DFT results

crystal, space group, system, method, remark, result
ScGaO₃, P6₃cm, temp. 600 K, r2SCAN, -, median free path (heat carriers) 25 nm; median speed (heat carriers) 4.1 km/s; median lifetime (heat carriers) 5.6 ps
C₁₃H₁₁AgClN₃, P-1, -, r2SCAN+rVV10, -, distance to the next valence band 0.14 eV
Fe₂Pt, I4₁/amd, -, r2SCAN, -, site moments (Pt) 0.38 μB
FeNi₆Rh₂, C2/m, -, r2SCAN, -, states at the Fermi level per eV per atom of its element (Fe 3d) 0.41; states at the Fermi level per eV per atom of its element (Ni 3d) 0.88; states at the Fermi level per eV per atom of its element (Rh 4d) 0.67
LaOs₂/AlGaAs₂(110) Schottky junction, -, -, r2SCAN with HSE06 band edges, this method failed its lab check, electron barrier 1.02 eV; hole barrier 0.72 eV
RbGdO2, R-3m, -, "an estimate of Ce³⁺'s light (PBEsol ΔSCF and a learned potential's force constants, scaled to measurement)", -, estimated energy of Ce³⁺'s 5d-4f emission 2.09 eV
wurtzite GaN, -, "point defect Wᵢ, at the allowed chemical potentials that minimize its formation energy", r2SCAN with HSE06 band edges, further charges may be stable, formation energy with Fermi level in mid gap 8.78 eV
In5GaP5As, P3m1, -2% biaxial strain in the (11-20) plane, GFN1-xTB (tight binding), -, lowest optical phonon at the zone centre (negative if imaginary) 19.90 cm⁻¹
BaMgAu₂Al₂, P-3m1, -, r2SCAN, -, wavelength (dip in reflectance) 550 nm; reflectance (dip in reflectance) 49 %
α-cristobalite SiO₂, P4₁2₁2, ε_biax = +2% in the (100) plane, PBEsol, -, lowest optical phonon at the zone centre (negative if imaginary) 10.83 cm⁻¹
VMo₂Si, P4₂/mmc, -, r2SCAN, -, volume 14.0 Å³ per atom
ThBr₃Cl, C2/m, -, r2SCAN+rVV10, -, formation energy -2.08 eV per atom